We ran hybrid DFT (HSE06) on Cs2AsBr5 (space group I4mm) and found that its calculated least direct gap is 3.59 eV and its calculated band gap with spin-orbit coupling is 3.31 eV.
We ran r2SCAN+U on NiInO3 (space group P31c) and found that its calculated least direct gap is 1.60 eV.
When BaHgSnP2 (space group Cc) is calculated with r2SCANh, the calculated least direct gap is 0.94 eV, the density is 6.32 g/cm³ and the energy above competing phases is 35 meV/atom.
When lanthanum tantalate (space group I41/a) is calculated with DFT (r2SCAN), the calculated least direct gap is 5.34 eV and the calculated band gap with spin-orbit coupling is 5.17 eV.
When Mg2ScMoO6 (space group P1) is calculated with hybrid DFT (HSE06), the calculated least direct gap is 1.99 eV.
When Tl2YAcS4 (space group P2/m) is calculated with r2SCAN+rVV10, the calculated least direct gap is 2.19 eV and the calculated band gap with spin-orbit coupling is 1.72 eV.
We ran hybrid DFT (HSE06) on ZnSO4 (space group Pnma) and found that its calculated least direct gap is 6.32 eV and its calculated band gap with spin-orbit coupling is 6.24 eV.
We ran hybrid DFT (HSE06) on SnGeTe2 (space group Pm) and found that its calculated least direct gap is 0.25 eV and its calculated band gap with spin-orbit coupling is 0.12 eV.
When RbFe2PdCl8 (space group C2/m) is calculated with r2SCAN+U+rVV10, the calculated least direct gap is 0.82 eV.
When CdSb2O4 (space group C2/m) is calculated with r2SCAN+rVV10, the calculated least direct gap is 2.81 eV and the calculated band gap with spin-orbit coupling is 2.76 eV.
We ran hybrid DFT (HSE06) on PbCuO2 (space group Imma) and found that its calculated least direct gap is 2.60 eV.
When C12H12AlCl2N (space group P21) is calculated with hybrid DFT (HSE06), the calculated least direct gap is 3.95 eV and the calculated band gap with spin-orbit coupling is 3.93 eV.
We ran r2SCAN+rVV10 on CdIn4P4Se (space group R3m) and found that its calculated least direct gap is 0.89 eV.
When BH3Se (space group Pmc21) is calculated with hybrid DFT (HSE06), the calculated least direct gap is 5.51 eV and the calculated band gap with spin-orbit coupling is 5.47 eV.
When NaAg2Np3S8 (space group R3m) is calculated with hybrid DFT (HSE06), the calculated least direct gap is 0.12 eV.
We ran hybrid DFT (HSE06) on La2CuRhO6 (space group P21/m) and found that its calculated least direct gap is 0.73 eV.
We ran hybrid DFT (HSE06) on Rb4IBr3 (space group I4/mmm) and found that its calculated least direct gap is 5.21 eV, its calculated band gap with spin-orbit coupling is 4.92 eV and its calculated least direct gap with spin-orbit coupling is 4.92 eV.
When FrK2VO4 (space group I-42m) is calculated with hybrid DFT (HSE06), the calculated least direct gap is 5.25 eV and the calculated band gap with spin-orbit coupling is 5.18 eV.
When Cs4BiSb3 (space group P21) is calculated with DFT (r2SCAN), the calculated least direct gap is 0.73 eV.
We ran PBE0 on PbTaF7 (space group P21/m) and found that its calculated least direct gap is 7.91 eV, its density is 6.89 g/cm³ and its energy above competing phases is -65 meV/atom.
We ran hybrid DFT (HSE06) on ilmenite-type magnesium metagermanate (space group R-3) and found that its calculated least direct gap is 6.08 eV. As measured, MgGeO3 (Pbca) has an optical gap of 5.68 eV (polycrystal, 295 K, diffuse reflectance).
When double perovskite Sr2InReO6 is calculated with hybrid DFT (HSE06), the calculated least direct gap is 1.47 eV.
When Li2Ag2ZnF6 (space group C2/m) is calculated with hybrid DFT (HSE06), the calculated least direct gap is 3.99 eV and the calculated band gap with spin-orbit coupling is 3.76 eV.
When Ba2HgAsP (space group Cmc21) is calculated with r2SCAN+rVV10, the calculated least direct gap is 0.39 eV and the calculated band gap with spin-orbit coupling is 0.39 eV.
We ran hybrid DFT (HSE06) on Sr4RhNbO8 (space group Cmmm) and found that its calculated least direct gap is 3.30 eV and its calculated band gap with spin-orbit coupling is 3.25 eV.
We ran hybrid DFT (HSE06) on MgBeSn2As4 (space group I-4) and found that its calculated least direct gap is 1.27 eV, its calculated band gap with spin-orbit coupling is 1.15 eV and its calculated least direct gap with spin-orbit coupling is 1.15 eV.
When ScRhO3 (space group R3c) is calculated with hybrid DFT (HSE06), the calculated least direct gap is 3.10 eV.
When Rb3AgNp2O9 (space group P-3m1) is calculated with DFT (r2SCAN), the calculated least direct gap is 0.55 eV and the calculated band gap with spin-orbit coupling is 0.21 eV.
When SrAgIO6 (space group P312) is calculated with hybrid DFT (HSE06), the calculated least direct gap is 1.90 eV and the calculated band gap with spin-orbit coupling is 1.83 eV.
We ran hybrid DFT (HSE06) on Sr4Bi2S (space group I4/mmm) and found that its calculated least direct gap is 0.88 eV, its calculated band gap with spin-orbit coupling is 0.41 eV and its calculated least direct gap with spin-orbit coupling is 0.41 eV.
When KNaAgCl3 (space group P21/m) is calculated with hybrid DFT (HSE06), the calculated least direct gap is 3.91 eV and the calculated band gap with spin-orbit coupling is 3.88 eV.
We ran hybrid DFT (HSE06) on LaZnPO (space group R-3m) and found that its calculated least direct gap is 1.95 eV and its calculated band gap with spin-orbit coupling is 1.93 eV. In the lab, LaZnPO (P4/nmm) shows a band gap of 1.5 eV (approximate).